Computed values

Crystal	Space group	Method	Remark	Result	experimental value
TlBSe₃	Cc, #9	DFT-r2SCAN	-	vibrational entropy (50 K) 51.5 J/(mol K); vibrational entropy (100 K) 97.0 J/(mol K); vibrational entropy (200 K) 158.5 J/(mol K); vibrational entropy (298 K) 200.0 J/(mol K); vibrational entropy (600 K) 281.0 J/(mol K); vibrational entropy (1000 K) 343.0 J/(mol K)	-
K2Au3	Immm	r2SCAN, harmonic	-	vibrational entropy at 298 K by r2SCAN 243.5 J/(mol K); highest phonon at Γ without the LO shift by r2SCAN 153 cm⁻¹; most imaginary phonon (negative, or 0 if there is none) by r2SCAN 0 cm⁻¹; lowest optical phonon at Γ (negative if imaginary) by r2SCAN 53 cm⁻¹; mean phonon frequency by r2SCAN 90 cm⁻¹; zero-point energy by r2SCAN 16.7 meV per atom	-
ordered LaIr₂As₁.₅P₀.₅	P4̄m2, #115	DFT-r2SCAN	-	energy above hull 15 meV/atom; cohesive energy 5.79 eV/atom; states at Fermi level 0.40 per eV per atom; unenhanced Sommerfeld coefficient 4.75 mJ/(mol K²); density 11.82 g/cm³; formation energy with spin-orbit coupling -0.943 eV/atom	-
Sr₂YIrO₆ (strontium yttrium iridium oxide)	Fm3̄m, #225	DFT-r2SCAN	-	energy above hull 33 meV/atom; cohesive energy 5.76 eV/atom; states at Fermi level 0.28 per eV per atom; unenhanced Sommerfeld coefficient 6.6 mJ/(mol K²); density 6.57 g/cm³; formation energy with spin-orbit coupling -2.586 eV/atom	-
Sc₄NiAl intermetallic	F4̄3m, #216	DFT-r2SCAN	-	energy above hull 0.0 meV/atom; cohesive energy 4.43 eV/atom; states at Fermi level 0.82 per eV per atom; unenhanced Sommerfeld coefficient 11.52 mJ/(mol K²); density 3.63 g/cm³	-
Ta₂Nb₇ intermetallic	C2/m, #12	PBEsol+DMFT	-	electronic heat capacity coefficient γ 33.633 mJ/(mol K²)	-
Y₃Ir₂Si₃ (yttrium iridium silicide)	Cmcm, #63	DFT-r2SCAN	-	energy above hull 9 meV/atom; cohesive energy 6.15 eV/atom; states at Fermi level 0.46 per eV per atom; unenhanced Sommerfeld coefficient 8.56 mJ/(mol K²); density 8.02 g/cm³; formation energy with spin-orbit coupling -1.069 eV/atom	-
Pt2Te	P63/mmc	DFT-r2SCAN	-	vibrational entropy (50 K) 18.9 J/(mol K); vibrational entropy (100 K) 51.9 J/(mol K); vibrational entropy (200 K) 97.5 J/(mol K); vibrational entropy (298 K) 126.3 J/(mol K); vibrational entropy (600 K) 177.6 J/(mol K); vibrational entropy (1000 K) 215.7 J/(mol K)	-
Cr2RhPt	Cmmm	PBEsol+DMFT	not the ground state	electronic heat capacity coefficient γ 26.216 mJ/(mol K²)	-
Ti2WZn	Fm-3m	PBEsol+DMFT	-	electronic heat capacity coefficient γ 10.776 mJ/(mol K²)	-
CoPd₅Cu₄ intermetallic	P4/mmm, #123	DFT-r2SCAN	-	energy above hull 17 meV/atom; cohesive energy 4.17 eV/atom; states at Fermi level 0.47 per eV per atom; unenhanced Sommerfeld coefficient 11.0 mJ/(mol K²); density 10.57 g/cm³	-
Pd5SnSe2	I4/mmm	r2SCAN+rVV10	-	energy above hull 31 meV/atom; cohesive energy 4.31 eV/atom; states at Fermi level 0.35 per eV per atom; unenhanced Sommerfeld coefficient 6.56 mJ/(mol K²); density 9.32 g/cm³; formation energy with spin-orbit coupling -0.416 eV/atom	-
CoNi₃Te₈ (cobalt nickel telluride)	R3̄, #148	PBEsol+DMFT	-	electronic heat capacity coefficient γ 24.66 mJ/(mol K²)	-
Ti₃Ir intermetallic	Fm3̄m, #225	DFT-r2SCAN	-	energy above hull 0.0 meV/atom; cohesive energy 5.92 eV/atom; states at Fermi level 0.55 per eV per atom; unenhanced Sommerfeld coefficient 5.16 mJ/(mol K²); density 8.92 g/cm³; formation energy with spin-orbit coupling -0.626 eV/atom	Ti3Ir (Pm-3n): Sommerfeld coefficient 22.48 mJ/(mol K²) (from the heat capacity, on a polycrystal)
CaScPdPt intermetallic	F4̄3m, #216	DFT-r2SCAN	-	energy above hull 77 meV/atom; cohesive energy 4.89 eV/atom; states at Fermi level 0.52 per eV per atom; unenhanced Sommerfeld coefficient 4.92 mJ/(mol K²); density 8.41 g/cm³; formation energy with spin-orbit coupling -0.896 eV/atom	-
Al₂Ir intermetallic	P4/mmm, #123	DFT-PBEsol	-	mean linear thermal expansion coefficient at 300 K 6.610 10⁻⁶/K; mean Grüneisen parameter at 300 K 1.357; heat capacity at constant pressure at 300 K 68.37 J/(mol K); entropy at 298.15 K 88.05 J/(mol K)	-
AgCuAs₂Se₄	Fmm2, #42	r2SCAN+rVV10	-	energy above hull 105 meV/atom; cohesive energy 3.08 eV/atom; states at Fermi level 0.19 per eV per atom; unenhanced Sommerfeld coefficient 3.60 mJ/(mol K²); density 6.42 g/cm³	-
NiPd intermetallic	Pmma, #51	DFT-r2SCAN	-	cohesive energy 4.32 eV/atom; states at Fermi level 1.01 per eV per atom; unenhanced Sommerfeld coefficient 4.78 mJ/(mol K²); density 10.53 g/cm³	-
Mg₄Rh₅Ir intermetallic	P4/mmm, #123	DFT-r2SCAN	-	energy above hull 92 meV/atom; cohesive energy 4.42 eV/atom; states at Fermi level 0.59 per eV per atom; unenhanced Sommerfeld coefficient 13.8 mJ/(mol K²); density 9.14 g/cm³; formation energy with spin-orbit coupling -0.305 eV/atom	-
HfRhCuZn intermetallic	I4̄m2, #119	PBEsol+DMFT	-	electronic heat capacity coefficient γ 2.572 mJ/(mol K²)	-
ScTi₄Se₈ (scandium titanium selenide)	C2, #5	a learned potential, quasi-harmonic to first order, at constant pressure, without any electrons' part, on a structure that the potential relaxed and DFT didn't	-	heat capacity at constant pressure at 300 K by a learned potential 309 J/(mol K)	-
TiRu₃O₈ (titanium ruthenium oxide)	Immm, #71	DFT-r2SCAN	-	energy above hull 43 meV/atom; cohesive energy 5.54 eV/atom; states at Fermi level 0.21 per eV per atom; unenhanced Sommerfeld coefficient 5.9 mJ/(mol K²); density 6.28 g/cm³	-
NbW₂B₆ (niobium tungsten boride)	R3̄m, #166	PBEsol+DMFT	-	electronic heat capacity coefficient γ 7.038 mJ/(mol K²)	-
AuRh₅Se₈ (gold rhodium selenide)	F4̄3m, #216	DFT-r2SCAN	-	energy above hull 54 meV/atom; cohesive energy 4.05 eV/atom; states at Fermi level 0.44 per eV per atom; unenhanced Sommerfeld coefficient 14.6 mJ/(mol K²); density 7.86 g/cm³; formation energy with spin-orbit coupling -0.421 eV/atom	-